Computed values

LiAlSe2 (I-42d)
functional: HSEsol
heat of formation: -1.2 eV atom⁻¹

cubic KTaO3
functional: r²SCAN
heat of formation: -2.9 eV atom⁻¹
lab value: formation enthalpy -1408 kJ/mol (perovskite, powder, calorimetry)

ScMoIBr5 (Pmma)
functional: r2SCAN+U+rVV10
heat of formation: -1.3 eV atom⁻¹

Al(OH)3 (R3c)
functional: r2SCAN+rVV10
heat of formation: -1.9 eV atom⁻¹
lab value: Al(OH)3 (phase not stated): formation enthalpy -1277 kJ/mol (298 K)

AuAg2Sn (P3m1)
functional: RPBE
heat of formation: 0.0 eV atom⁻¹

HfCo2Si2 (I4/mmm)
functional: rSCAN
heat of formation: -0.7 eV atom⁻¹

LiMnP (Pnma)
functional: r²SCAN
heat of formation: -0.8 eV atom⁻¹

gamma′-Fe4N (Pm-3m)
functional: r²SCAN
heat of formation: -0.1 eV atom⁻¹
lab value: formation enthalpy -10.9 kJ/mol (298 K)

LiAlSiS4 (I-4)
functional: GGA-PBE
heat of formation: -1.0 eV atom⁻¹

CaAgP (P-62m)
functional: r2SCAN+rVV10
heat of formation: -0.9 eV atom⁻¹

Na2ZnTiSe4 (I-42m), nonmagnetic calculation
functional: r2SCAN+rVV10
heat of formation: -1.1 eV atom⁻¹